First-principles data

Au2HgGeTe4 [I-42m, tetragonal] (-0.5% uniaxial strain along [100]) was studied in PET-MAD-S 1.6 (machine-learned potential), where its lowest q = 0 optical phonon frequency ν_opt (minus sign if imaginary) equals 10.78 cm-1.
amorphous Hf50Ti50 oxide was studied in r2SCAN (remark: a learned potential made the glass), where its static relative permittivity equals 24.499.
C12H4I4O2S4 [P-1, triclinic] was studied in r2SCAN+rVV10, where its maximum distance from H to its first-shell neighbors equals 1.082 Å.
Within HSE06 with spin–orbit coupling, free holes in Mg2Ge3O8 [C2/m, monoclinic] is found to have a Seebeck coefficient at 900 K and a carrier concentration of 1e+18 cm⁻³ of 883 μV/K, a Seebeck coefficient at 900 K and a carrier concentration of 1e+19 cm⁻³ of 685 μV/K, a Seebeck coefficient at 900 K and a carrier concentration of 1e+20 cm⁻³ of 487 μV/K and a Seebeck coefficient at 900 K and a carrier concentration of 1e+21 cm⁻³ of 288 μV/K.
Within r2SCAN+rVV10, CsGeH3 [R3m, rhombohedral] is found to have a computed band-gap energy of 2.09 eV.
Within r2SCAN, VFe3B4 [Pmmn, orthorhombic] is found to have a maximum local magnetic moment of 2.03 μB, a magnetization of 0.00 T, a Fermi-level spin polarization magnitude of 0.00 % and an energy change from FM to the most stable non-FM ordering of -5 meV per magnetic atom.
TiP-type zirconium monoarsenide was studied in r2SCAN, where its plasma energy ħω_p equals 2.95 eV, its r.m.s. Fermi speed equals 4.43 ×10⁵ m/s, its bulk resistivity × electron mean free path equals 27.2 ×10⁻¹⁶ Ω m², its minimum plasma frequency equals 2.33 eV, its Drude plasma energy (maximum over directions) equals 3.22 eV and its ρ_0λ along the best axis equals 23.7 ×10⁻¹⁶ Ω m².
Within r2SCAN+rVV10, Y5Te5S2 [C2/m, monoclinic] is found to have a volume-normalized absorption cross section of a small nanosphere in water (400–700 nm) of 3.6 μm²/μm³ and a volume-normalized absorption cross section of a small nanosphere in water (700–1350 nm) of 4.2 μm²/μm³.
LiAlVF6 [P-31c, trigonal] was studied in r2SCAN+U, where its electric field gradient (EFG) V_zz at lithium nuclei equals 0.031 ×10²¹ V/m², its asymmetry parameter of the electric field gradient at Li equals 0.00, its magnitude of the Li quadrupole coupling constant equals 0.030 MHz, its highest-frequency Li NQR line equals 0.015 MHz, its electric field gradient (EFG) V_zz at aluminum nuclei equals 0.40 ×10²¹ V/m² and its asymmetry parameter of the electric field gradient at Al equals 0.00.
Within PBEsol, Nb2TaV3 [R-3m, rhombohedral] is found to have a longitudinal sound speed in the polycrystalline material of 5.269 km/s, a transverse elastic wave velocity in the polycrystal of 2.178 km/s and a Θ_D (elastic) of 293.3 K.
Mg2ZnIn [I4/mmm] was studied in r2SCAN, where its mean interband ε″ (800–2500 nm) equals 19.
the anatase-type TiO2(101)–Ag(111) interface was studied in r2SCAN+rVV10 with HSE06 band edges, where its φ_Bn equals 0.201 eV. When Ag on TiO2 is measured, the Schottky barrier for electrons is 0.9 eV (approximate, after annealing in air at 250 C for 1 h, I-V).
Within r2SCAN, the tellurium–silicon complex (Te_As–Si_Ga) in ZB gallium arsenide is found to have a binding energy for Si_Ga^• + Te_As^• ⇌ (Si_Ga–Te_As)^•• (> 0 is attractive) of -0.47 eV.
A zirconium-for-scandium substitution (Zr_Sc) in Sc2In4O9 [P-3c1, trigonal] (in the growth that favours it most) was studied in r2SCAN with HSE06 band edges (remark: further charges may be stable), where its ΔH_f (E_F = E_VBM + E_g/2) equals -1.03 eV.
LaMg2H7 [P41212, tetragonal] was studied in r2SCAN, where its shear modulus G equals 47.9 GPa, its Young's modulus E equals 116 GPa, its Poisson's ratio equals 0.21, its volumetric mass density equals 3.38 g/cm^3, its bulk modulus of elasticity equals 67.3 GPa and its universal anisotropy index A^U equals 0.14. In experiments on it, the density is 3.349 g/cm³.
MoNiPd [Imm2] was studied in r2SCAN, where its formation enthalpy equals -0.02 eV per atom.
Hf4NiGe4 [C2/m, monoclinic] was studied in r2SCAN, where its ΔE for the lowest-energy site swap of two unlike atoms equals 1.47 eV.
Within HSE06, VFeSb [F-43m] (at 2.5 GPa) is found to have a computed band-gap energy of 1.43 eV.
Na2Tl2P2S6 [C2/m, monoclinic] was studied in r2SCAN+rVV10, where its bulk modulus K equals 26 GPa.
Al3PAs2 [P3m1, trigonal] (+2% uniaxial strain along [1-100]) was studied in PBEsol, where its computed band-gap energy equals 1.18 eV.
Nb2CoGa3 [P63/mmc, hexagonal] was studied in r2SCAN, where its n(Ga 4p) per atom summed over filled states equals 2.3 and its occupied Ga 4p band centre relative to E_F equals -4.15 eV.
Sr2Zn2O2TeSe [P3m1] was studied in r2SCAN, where its optical permittivity ε_opt equals 5.16, its ε_0 − ε_∞ equals 5.63, its refr. index equals 2.27, its birefringence equals 0.277, its normal-incidence reflectance below the band gap equals 0.151 and its electronic contribution to the polarizability equals 24.4 Å³ per formula unit.
Ca7Ge3N2 [I4/mmm] was studied in r2SCAN, where its volumetric mass density equals 3.11 g/cm^3, its energy relative to competing phases equals 110 meV per atom, its atomisation energy per atom equals 3.74 eV per atom and its Fermi-level density of states equals 0.40 per eV per atom.
Zr3TiO8 [P-43m] was studied in PBEsol, where its total (electronic + ionic) dielectric constant equals 31.1.
Within PBEsol+DMFT, Pd2Ni [I4/mmm] is found to have a maximum long-time d-shell magnetic moment in the paramagnetic phase of 0.701 μB and a max. d-shell μ_inst of 1.065 μB.
Within r2SCAN, Mg5Hf3N2 [P-3m1, trigonal] is found to have a volumetric mass density of 6.29 g/cm^3, an atomisation energy per atom of 4.47 eV per atom and a Fermi-level density of states of 0.436 per eV per atom.
Within r2SCAN+rVV10, NaI2 [C2/c] is found to have a density of states at the Fermi level with spin-orbit coupling of 0.16 per eV per atom.
A fluorine-for-oxygen substitution (F_O) in strontium peroxide [C2/c, monoclinic] was studied in r2SCAN with HSE06 band edges, where its full width at half maximum of the emission band at 300 K for electron capture at charge 0 equals 0.69 eV.
AgInSnS4 [Imma, orthorhombic] (at 600 K) was studied in r2SCAN, where its median heat-carrier MFP equals 23 nm, its v_median of heat-carrying phonons equals 2.1 km/s and its median τ_ph (heat carriers) equals 7.8 ps.
Within r2SCAN+rVV10 and r2SCAN, indium(III) selenide [Imm2, orthorhombic] is found to have a C44 of 20.4 GPa, a C55 of 22.1 GPa and a C66 of 6.1 GPa.
Within vdW-DF2, Cd3Zn2Te5 [Cm, monoclinic] is found to have a computed band-gap energy of 0.77 eV. Experimentally, Zn0.40Cd0.60Te (alloy, F-43m) has a band gap of 1.84 eV (film, 4.5 K, exciton photoluminescence plus binding energy).
Within r2SCAN+U, CsMgMoF6 [Imma] is found to have a hole effective density of states (Nv) at 300 K of 2.5e+20 per cm³, a separation of the two highest valence bands in the VBM spin channel of 0.07 eV and a depth of the opposite-spin valence-band top below the VBM of 2.52 eV.